We ran r2SCAN meta-GGA on LuInSc₂Tl₄Se₈ (C2/m) and found that its lattice constant a is 13.93 Å, its lattice constant b is 8.037 Å, its lattice constant c is 9.020 Å, its density is 7.019 g/cm³, its mean distance to the nearest neighbour is 2.893 Å and its β of the conventional cell is 121.0 °.
We ran r2SCAN meta-GGA on CsCl-type CsBr (Pm-3m) and found that its lattice constant a is 4.322 Å. As measured, CsBr (Pm-3m) has a = 4.29 Å (CsCl type (B2), 298 K).
When Co₃CuAl₄ (P3m1) is calculated with r2SCAN+rVV10, the lattice constant a is 2.678 Å, the lattice constant c is 16.62 Å, the density is 5.604 g/cm³ and the mean distance to the nearest neighbour is 2.501 Å.
We ran r2SCAN meta-GGA on the As(Cr) defect in A15 trichromium silicide (substitution level 1/24) and found that its lattice constant a is 4.500 Å, its mean distance from the doped site to its 14 nearest neighbours is 2.652 Å and its change in volume per atom is 1.325 %.
We ran r2SCAN meta-GGA on YCo₂NiGa₄ (R-3m) and found that its lattice constant a is 4.018 Å, its lattice constant c is 25.50 Å, its density is 7.607 g/cm³, its mean distance to the nearest neighbour is 2.489 Å, its shortest distance from Y to its first shell of neighbours is 2.944 Å and its longest distance from Y to its first shell of neighbours is 2.944 Å.
When TaMoCN (P-3m1) is calculated with r2SCAN meta-GGA, the lattice constant a is 2.931 Å, the lattice constant c is 11.52 Å, the density is 11.74 g/cm³ and the mean distance to the nearest neighbour is 2.187 Å.
We ran HSE06 hybrid DFT on Al2Te3 (I41md) and found that its lattice constant a is 7.739 Å, its lattice constant c is 11.98 Å, its density is 4.043 g/cm³, its mean distance to the nearest neighbour is 2.601 Å and its mean distance from Al to its 4 nearest neighbours is 2.640 Å. Experiment gives Al2Te3 (phase not stated) a density of 4.5 g/cm³ (300 K).
When ZrTi₂Pt₃Si₃ (P3m1) (biaxial ε_∥ = -1%, (0001) plane) is calculated with r2SCAN meta-GGA, the lattice constant a is 4.159 Å, the lattice constant c is 10.42 Å, the density is 9.107 g/cm³, the mean distance to the nearest neighbour is 2.537 Å, the shortest distance from Zr to its first shell of neighbours is 2.605 Å and the longest distance from Zr to its first shell of neighbours is 2.676 Å.
When Cs₂NaCaF₆ (Fm-3m) (at 6 gigapascals) is calculated with r2SCAN meta-GGA, the lattice constant a is 8.655 Å, the density is 4.537 g/cm³, the mean distance to the nearest neighbour is 2.335 Å and the mean distance from the Cs site to its 12 nearest neighbours is 3.060 Å.
When WCo4Ti5 (P4/mmm) is calculated with r2SCAN meta-GGA, the lattice constant a is 3.031 Å.
When C₁₀H₄O₂S₄ (P-1) is calculated with HSE06+D3, the lattice constant a is 7.386 Å, the lattice constant b is 8.217 Å, the lattice constant c is 9.494 Å, the density is 1.763 g/cm³ and the mean distance to the nearest neighbour is 1.329 Å. In experiments on C10H4O2S4 (P-1), a = 7.263, b = 8.219, c = 9.422 Å (single crystal, 173 K, single-crystal X-ray diffraction, on the paper's own axes).
When In₇As₅Sb₂ (I-4m2) is calculated with r2SCAN meta-GGA, the lattice constant a is 4.414 Å and the lattice constant c is 43.62 Å.
We ran r2SCAN+rVV10 on carbon dioxide (CO₂) (R-3c) (remark: doubtful) and found that its lattice constant a is 9.672 Å and its lattice constant c is 11.96 Å.
When ScCo₂C (P6₂22) (uniaxial strain ε = +1.2% along [1-100]) is calculated with r2SCAN meta-GGA, the lattice constant a is 4.744 Å, the lattice constant c is 7.017 Å, the density is 6.418 g/cm³, the mean distance to the nearest neighbour is 2.050 Å, the shortest distance from Sc to its first shell of neighbours is 2.616 Å and the longest distance from Sc to its first shell of neighbours is 2.900 Å.
When lutetium(III) nitride (LuN) (Fm-3m) is calculated with DFT-LDA, the lattice constant a is 4.656 Å. Measurements on it find a = 4.766 Å (rock-salt).
When Hf₃Se₄ (P-1) is calculated with r2SCAN meta-GGA, the lattice constant a is 3.625 Å, the lattice constant b is 6.660 Å, the lattice constant c is 7.336 Å, the density is 9.257 g/cm³, the mean distance to the nearest neighbour is 2.669 Å and the mean distance from Hf to its 6 nearest neighbours is 2.723 Å.
When Si₄C₃Ge (Pm) is calculated with r2SCAN meta-GGA, the lattice constant a is 6.635 Å, the lattice constant b is 3.225 Å and the lattice constant c is 9.818 Å.
We ran r2SCAN meta-GGA on Pt2CuZn (I4/mmm) and found that its lattice constant a is 3.974 Å and its lattice constant c is 6.987 Å.
We ran r2SCAN meta-GGA on Ti3NbAl12 (Im-3m) and found that its lattice constant a is 7.917 Å, its density is 3.750 g/cm³ and its mean distance to the nearest neighbour is 2.786 Å.
When NiPtCu8 (P4/m) (+0.8% biaxial strain in the (001) plane) is calculated with r2SCAN meta-GGA, the lattice constant a is 5.736 Å, the lattice constant c is 3.593 Å, the density is 10.71 g/cm³, the mean distance to the nearest neighbour is 2.510 Å, the shortest distance from Pt to its first shell of neighbours is 2.593 Å and the longest distance from Pt to its first shell of neighbours is 2.607 Å.
We ran r2SCAN meta-GGA on RbAlBiH (P3m1) and found that its lattice constant a is 4.530 Å, its lattice constant c is 6.350 Å, its density is 4.745 g/cm³, its mean distance to the nearest neighbour is 2.217 Å and its mean distance from Al to its nearest neighbour is 1.650 Å.
When Cd4SnTe5 (R-3m) is calculated with r2SCAN meta-GGA, the lattice constant a is 4.333 Å, the lattice constant c is 53.12 Å, the density is 6.957 g/cm³ and the mean distance to the nearest neighbour is 3.038 Å.
When Si2H2Cl4 (P21/c) (at 4 GPa) is calculated with r2SCAN+rVV10, the lattice constant a is 6.687 Å, the lattice constant b is 5.886 Å, the lattice constant c is 7.657 Å, the density is 2.292 g/cm³, the mean distance to the nearest neighbour is 1.752 Å and the shortest distance from Cl to its first shell of neighbours is 2.038 Å.
When Ce₂PdIn₈ (P4/mmm) (at 2 gigapascals) is calculated with DFT (PBEsol), the lattice constant a is 4.612 Å, the lattice constant c is 11.92 Å, the density is 8.548 g/cm³, the mean distance to the nearest neighbour is 2.995 Å, the shortest distance from Ce to its first shell of neighbours is 3.182 Å and the longest distance from Ce to its first shell of neighbours is 3.687 Å. In experiments on Ce2PdIn8 (P4/mmm) at ambient pressure, a = 4.695, c = 12.21 Å (powder X-ray diffraction).